DFT results

* NiGa4SiS4 (space group I-4, No. 82): r2SCAN total magnetic moment per atom 0.0 μB/atom
* Nb3Se4 (space group P63/m, No. 176): r2SCAN, from the Fermi surface average unscreened plasma frequency 1.67 eV
* SrCaMg2Si2 (space group Pmc21, No. 26): r2SCAN mass per unit volume 2.68 g/cm3, formation energy ΔE_cp relative to the most competing phases 14 meV/atom, crystal binding energy relative to isolated atoms 3.25 eV atom⁻¹
* TlMnO(OH)3 (space group P-1, No. 2): r2SCAN+U+rVV10 volume 10 Å³/atom
* A7 Sb: PBE+D4 (remark: doubtful) c-axis resistivity scaling figure of merit (ρ_0λ) 107.9 10⁻¹⁶ Ω m²
* BaSrThHfO6 (space group R3, No. 146): r2SCAN total magnetic moment per atom 0.0 μB/atom
* Ca2Cu2Ga (space group Immm, No. 71): PBEsol volume 20 Å³/atom
* tetragonal YC2, +2.25% [001]/[100] shear strain: PBE electronic density of states near the Fermi level (within about 0.2 eV) 0.256 states/eV per atom, ⟨v_F⟩ 9.303 10⁵ m/s
* Ca3Mg5Cu2P6 (space group P3m1, No. 156): HSE06 calculated min. direct gap 2.05 eV
* CH4O3Se (space group P-1): r2SCAN+rVV10 volume 11 Å³/atom
* Sc2PbC MAX phase: r2SCAN spectral width of the hyperbolic region 0.46 eV, C*_ab 12, L* colour parameter 78, CIELAB red–green component -3, CIELAB b* 12, minimum plasma energy over polarizations 1.57 eV
* Mg2B2O5 (space group P-1, No. 2): r2SCAN+rVV10 total magnetic moment per atom 0.0 μB/atom
* beta-cristobalite SiO2 (space group I-42d, No. 122), (001) biaxial strain, ε = +1%: PBEsol hole conductivity effective mass (directional harmonic mean) 2.819 m₀, E_strain 0.225 meV/atom, mean in-plane normal stress in the tension-positive convention 0.393 GPa
* MgCu2-type ThRu2, NM calculation: r2SCAN+rVV10 formation energy -0.3 eV atom⁻¹; vs observed: ThRu2 (Fd-3m): formation enthalpy = -86.5 kJ/mol (by direct synthesis calorimetry)
* Ta2Ir7B (space group Cm, No. 8): PBE formation energy -0.6 eV atom⁻¹
* CsCl-type IrGa: PBEsol incompressibility 245 GPa
* Al(SCN)Cl2 (space group Pmc21, No. 26): r2SCAN+rVV10 (remark: without LO-TO splitting) maximum zone-center phonon frequency (no LO-TO splitting) 2228 cm-1
* CaThAu2Sb2 (space group P-6m2): r2SCAN total magnetic moment per atom 0.0 μB/atom
* SnO2 (space group C2/m, No. 12), temperature: 300: Boltzmann equation in r2SCAN direction-averaged lattice contribution to the thermal conductivity at 300 K from Boltzmann transport theory at the r2SCAN level 28.01 W/(m K); vs observed: SnO2 (P42/mnm): thermal conductivity = 30.3 W/(m K) (ceramic, 311 K, 98% SnO2, bulk density 6.62 g/cm3)
* RbMnCl3 (space group Pm-3m), transition: Néel: r2SCAN linear response, Monte Carlo Néel temperature from linear-response theory 144 K; vs observed: Néel temperature = 112.5 K (cubic, high-pressure phase)
* KSbO3 (space group I213, No. 199): r2SCAN calculated band gap 3.4 eV
* NiCoO2F (space group P-1, No. 2): HSE06 calculated band gap 3.5 eV
* Cr4O11 (space group P1, No. 1): r2SCAN mass per unit volume 2.68 g/cm3, crystal binding energy relative to isolated atoms 4.74 eV atom⁻¹
* SiC2F5 (space group P-1, No. 2): r2SCAN+rVV10 mass per unit volume 2.24 g/cm3, formation energy ΔE_cp relative to the most competing phases 58 meV/atom, crystal binding energy relative to isolated atoms 5.47 eV atom⁻¹
* Cs2MnPdCl6 (space group P4/mmm, No. 123): r2SCAN+U+rVV10 mass per unit volume 4.16 g/cm3, formation energy ΔE_cp relative to the most competing phases 0 meV/atom
* α-Hg3S2Cl2: r2SCAN+rVV10 mass per unit volume 6.85 g/cm3, formation energy ΔE_cp relative to the most competing phases -62 meV/atom, crystal binding energy relative to isolated atoms 2.13 eV atom⁻¹; vs observed: density = 6.9 g/cm³ (α (corderoite), body-centred cubic, from X-ray cell)
* antifluorite Na2O, uniaxially strained by -2% along [001]: LAK average electron effective mass 0.37 m₀
* SrBr2 (space group P21/c, No. 14): HSE06 calculated band gap 5.7 eV
* CrAs2O7 (space group C2/c, No. 15): r2SCAN+U mass per unit volume 4.08 g/cm3, formation energy ΔE_cp relative to the most competing phases 46 meV/atom
* chalcopyrite CuInTe2: PBEsol incompressibility 51 GPa; vs observed: bulk modulus = 45.4 GPa
* SrMgGa3 (space group I-4m2, No. 119): r2SCAN volume 22 Å³/atom
* TiAl3-type NbGa3: PBEsol electronic density of states near the Fermi level (within about 0.2 eV) 0.160 states/eV per atom, ⟨v_F⟩ 3.503 10⁵ m/s, ħω_p (directional average) 2.302 eV, in-plane Drude plasma frequency 2.217 eV, intraband plasma frequency ω_p (E ∥ c) 2.464 eV, direction-averaged ρλ 45.57 10⁻¹⁶ Ω m²